DFT results

According to rev-vdW-DF2, Hg5SSeTe3 [R3m, no. 160] has an enthalpy of formation of -0.09 eV atom⁻¹. At the r²SCAN+rVV10 level, a Bi2O3(10-1)/PbS(111) stack shows an interfacial work of separation of 0.38 J/m2, a shortest nearest-neighbor distance across the interface of 2.38 Å and a potential step due to the interface dipole of -0.60 eV. According to r²SCAN+rVV10, CdMgZn3S2Te3 [Cm] (remark: doubtful) has a harmonic mean of the directional hole effective masses of 0.299 m₀. According to DFT (PBEsol), CaI2 [P-3m1, no. 164] has an enthalpy of formation of -1.62 eV atom⁻¹. In experiments on CaI2 (P-3m1), the formation enthalpy is -127.8 kcal/mol (CdI2 type, 298 K). At the r²SCAN with HSE06 band edges level, P substituting for Si (P_Si) in HgCuAgSiSe4 [I-4, no. 82] (in the growth that favours it most) shows an energy of defect formation with the Fermi level at the gap centre of 0.96 eV. According to DFT (r2SCAN), Y2RhPt3Al4 [P-4m2] has a nearest-neighbour Pt–Al distance of 2.44 Å, a nearest-neighbour Rh–Al distance of 2.46 Å and a nearest-neighbour Y–Pt distance of 3.20 Å. According to DFT (r2SCAN), Rh2HfMg [P4/mmm, no. 123] has a CIELAB lightness L* of 76, a CIELAB a* of 3, a color parameter b* of 12 and a metric chroma C*ab of 12. At the r²SCAN+rVV10 with HSE06 band edges level, cubic ZnS(110) grown on AgGaTe2(101) shows a valence band step from AgGaTe2 to ZnS of -1.64 eV and a conduction band step from AgGaTe2 to ZnS of 0.71 eV. According to HSE06+SOC, electrons in Ag2BeGeSe4 [I-4] has a Seebeck coefficient α for a doping density of 1e+18/cm³ at 300 K of -260 uV/K, a Seebeck coefficient α for a doping density of 1e+19/cm³ at 300 K of -98 uV/K and a Seebeck coefficient α for a doping density of 1e+20/cm³ at 300 K of -57 uV/K. At the r²SCAN+rVV10 shifted to the HSE06 gap level, InHg7S6Cl5 [P-1, no. 2] shows a real part of the refractive index at 589 nm with the electric field 40° off the b axis of 2.34, a n (λ = 589 nm, E at 54° to c) of 2.48 and a n (λ = 589 nm, E at 51° to c) of 2.54. According to DFT (LDA), a neutral missing Cl atom (v_Cl) (site 1 of 2) in Sn2NaKCl6 [R3, no. 146] (30-atom cell) has a M_tot per cell of 1 μ_B and a max. atomic spin moment ms of 0.811 μ_B. According to hybrid DFT (HSE06), Mg vacancy in MgSiAsP [I212121] (remark: further charges may be stable) has a charge-state transition level (2+/+) referenced to the VBM of 0.17 eV, a charge-state transition level (2+/+) under the CBM of 1.72 eV, a charge-state transition level (+/0) referenced to the VBM of 0.32 eV and a charge-state transition level (+/0) under the CBM of 1.57 eV. At the r²SCAN+rVV10 level, a TaN(11-20) (P-62m)/RuAl(100) stack shows a shortest nearest-neighbor distance across the interface of 2.06 Å. At the DFT (r2SCAN) level, Hg2BaF8 [I422, no. 97] shows a V/N of 18.2 A^3/atom. According to DFT (r2SCAN), the (101) surface of GdB2O4(OH) [P21] has a surface energy per unit area of 0.43 J/m2. According to DFT (r2SCAN), CsCl-type AuTm [Pm-3m, no. 221] has a reflectivity for light of wavelength 450 nm of 33 %, a reflectivity for light of wavelength 550 nm of 42 %, a reflectivity for light of wavelength 633 nm of 65 % and a reflectivity for light of wavelength 650 nm of 68 %. At the r²SCAN+U level, Mo2EuFrO8 [P-3m1, no. 164] shows a saturation magnetization of 0.26 T. According to DFT (r2SCAN), Cu2ZnSiS4 [Pmn21] has a B/G of 2.25, a longitudinal sound velocity of 5.84 km/s, a transverse acoustic velocity of 3.09 km/s, an average sound velocity of 3.45 km/s, a Debye temperature of 393 K and a minimum lattice thermal conductivity of 0.98 W/mK. According to r²SCAN+rVV10, C15H12O2S [P-1, no. 2] has a C44 of 6.7 GPa, a C55 of 7.9 GPa, a C66 of 7.1 GPa, a C14 of 0.0 GPa, a C15 of -4.8 GPa and a C16 of 1.6 GPa. At the DFT (r2SCAN) level, PdZnMgO4 [Imma, no. 74] (at 600 K) shows a lattice contribution to the thermal conductivity along a within one grain of size 100 nm of 6.9 W/mK, a single-grain lattice thermal conductivity κl (b axis, 100 nm grain) of 8.2 W/mK and a c-axis κph within one 100 nm crystallite of 5.4 W/mK. At the DFT (r2SCAN) level, ZnAuMgY [F-43m, no. 216] shows an absorption cross section per particle volume (C_abs/V) for a small sphere immersed in water, 400 to 700 nm of 21 μm²/μm³ and an absorption cross section per particle volume (C_abs/V) for a small sphere immersed in water, 700 to 1350 nm of 5.7 μm²/μm³. According to PBEsol+U, ilmenite TiNiO3 (remark: not the ground state) has a max. atomic spin moment ms of 1.796 μ_B. As measured, it has an ordered moment of 2.2 μB (trigonal, for Ni, 4.2 K). At the r²SCAN with HSE06 band edges level, Si substituting for As (Si_As) in quartz-type GaAsO4 (remark: further charges may be stable) shows a charge-state transition level (0/-) referenced to the VBM of 2.52 eV and a charge-state transition level (0/-) under the CBM of 2.88 eV. According to HSE06+D3, HfSe2 [P-3m1] has a calculated bandgap of 0.81 eV. In the lab, it shows a band gap of 1.13 eV (1T octahedral layered).